Task: estimate the r2SCAN+U result for NiSeO4 (nickel selenate) [Cmcm].
Answer: rms atomic displacement of nickel per Cartesian direction at 0 K 0.041 Å, rms atomic displacement of selenium per Cartesian direction at 0 K 0.034 Å and rms atomic displacement of oxygen per Cartesian direction at 0 K 0.057 Å

Q: What does r2SCAN meta-GGA give for the (Sr_{Zr}–Ga_{Zr}) defect complex in monoclinic zirconia [P2_1/c] (remark: the host may rearrange around Ga_Zr–Sr_Zr(-1))?
A: The metastable (-/2-) double acceptor level above the valence band is 1.15 eV.

Task: estimate the r2SCAN meta-GGA result for Fe1 Ge3 Ta4 [I4/mcm].
Answer: E_f -0.31 eV/atom

Task: estimate the r2SCAN meta-GGA result for a (10-11)-oriented surface of Ba1 Ca1 F6 Mg1 [P-31c] (F-terminated, with F and Mg beneath, from the bulk band edges).
Answer: E_vac − E_VBM 8.71 eV

Task: estimate the r2SCAN meta-GGA result for La1 Ru2 [P6_3/mmc].
Answer: L* value 83, color coordinate a* 2, b* 2 and C* (CIELAB color) 3

Q: What does r2SCAN meta-GGA give for the interchange of one Ir atom and one W atom in D019 WIr3 [P6_3/mmc] (charge: 0)?
A: The site-exchange energy for two neighboring atoms is 1.57 eV.

Task: estimate the r2SCAN+D3(BJ)+SOC result for the v_{Sc} (q = 0) defect (next to 4 Ga and 4 Zn) in Ga1 Sc3 Zn2 [P4/mmm] (supercell size: 24 atoms, reference: pure elements) (remark: doubtful: it includes the strain energy of another functional's geometry).
Answer: E_form 2.41 eV

Q: What does r2SCAN meta-GGA give for Fe1 Nb14 Pt1 [P4/mmm]?
A: The density of states at the Fermi level with spin-orbit coupling is 0.75 per eV per atom and the cohesive energy including spin-orbit coupling is 6.27 eV/atom.

Q: What does r2SCAN meta-GGA give for C2 Hf1 S2 Ti3 [P3m1]?
A: The ħω_p (intraband, unscreened) is 2.67 eV, the lowest principal unscreened plasma frequency is 2.18 eV, the lowest plasmon energy is 9.29 eV, the solar-weighted absorptance of an optically thick sample is 48 %, the luminous transmittance of a 10 nm thick film is 38 % and the bandwidth of hyperbolic dispersion is 0.00 eV.

Task: estimate the r2SCAN meta-GGA result for Co1 Mn1 Nb1 Ti1 [P4mm].
Answer: absorption cross section per unit volume of a small sphere in water from 400 to 700 nm 7.4 μm²/μm³ and absorption cross section per unit volume of a small sphere in water from 700 to 1350 nm 3.7 μm²/μm³

Task: estimate the r2SCAN meta-GGA result for Er2 O1 S2 [P2_1/c] (remark: without LO-TO splitting).
Answer: highest-frequency Γ mode without LO–TO splitting 539 cm⁻¹

Task: estimate the r2SCAN+rVV10 result for hexagonal TaS2(0001) on an A15 W(110) substrate, fit 3.
Answer: work of interfacial separation 2.47 J/m2, shortest nearest-neighbour distance across the interface 2.34 Å and contact potential difference 1.33 eV

Q: What does r2SCAN meta-GGA give for Au3 Zr1 [Pmmn]?
A: The D(EF) is 0.49 per eV per atom.

Q: What does r2SCAN+rVV10 give for Na4BaCl6 [Cmcm] (at 300 K)?
A: The lattice contribution to the thermal conductivity parallel to a is 1.7 W/mK, the lattice thermal conductivity along the b axis is 0.95 W/mK and the lattice thermal conductivity κl in the c direction is 1.0 W/mK.

Q: What does r2SCAN meta-GGA give for Ag1 La3 O6 [P2/m]?
A: The DOS effective mass md* of the conduction band is 2.6 m_0, the effective conduction band density of states (300 K) is 1e+20 cm^-3, the ΔE to next CB is 3.39 eV, the valence-band hole effective mass is 2.4 m_0, the hole density-of-states effective mass is 2.8 m_0 and the hole effective density of states (Nv) at room temperature is 1.2e+20 cm^-3.

Task: estimate the r2SCAN meta-GGA result for Ge1 La1 N1 Ni1 [P4/nmm].
Answer: rigidity modulus 67 GPa

Q: What does r2SCAN meta-GGA give for Sr5(BO3)3F [Pnma] (remark: without LO-TO splitting)?
A: The highest-frequency Γ mode without LO–TO splitting is 1327 cm⁻¹.

Task: estimate the r2SCAN+rVV10 result for NiIrSi2 [Pmn21].
Answer: net magnetization 0.00 μB per atom

Q: What does r2SCAN meta-GGA give for ZrTiO4 (zirconium titanate) [I4_1md]?
A: The Vzz(Zr) is 9.59 ×10²¹ V/m², the (Vxx − Vyy)/Vzz at the Zr site is 0.26, the Zr quadrupolar coupling magnitude is 40.8 MHz, the frequency of the uppermost Zr NQR line is 12.1 MHz, the Vzz(Ti) is 3.91 ×10²¹ V/m² and the (Vxx − Vyy)/Vzz at the Ti site is 0.59.

Task: estimate the r2SCAN meta-GGA result for scheelite-type NaLaMo2O8 [I-4].
Answer: bulk-to-shear modulus ratio 2.22, longitudinal sound velocity vL 4.86 km s⁻¹, sound velocity vT (shear mode) 2.58 km s⁻¹, average sound speed v_avg 2.88 km s⁻¹, Debye temp. 358 K and κL,min 0.97 W/mK

In experiments on PbHfO3 (Pbam), the volume is 13.97 Å³/atom (diffraction).
Q: What does r2SCAN+rVV10 give for cubic PbHfO3 [Pm-3m]?
A: The atomic volume is 13.9 A^3/atom.

Task: estimate the r2SCAN+rVV10 result for the Al_{Ni} defect in Ni1 Ti3 [Imm2] (doped with 20% aluminum).
Answer: D(E) averaged from about 0.4 eV below to about 0.4 eV above EF 1.066 states/eV per atom

Task: estimate the PET-OMat-S (machine-learned potential) result for NiAl3 (nickel trialuminide) [Pmmm].
Answer: atomic volume 14.1 A^3/atom

Q: What does r2SCAN meta-GGA give for Y2PdPt4Ga3 [P-4m2]?
A: The average volume of yttrium atoms by Bader partitioning is 15.2 Å3, the average volume of palladium atoms by Bader partitioning is 18.7 Å3, the average volume of platinum atoms by Bader partitioning is 23.1 Å3 and the average volume of gallium atoms by Bader partitioning is 13.8 Å3.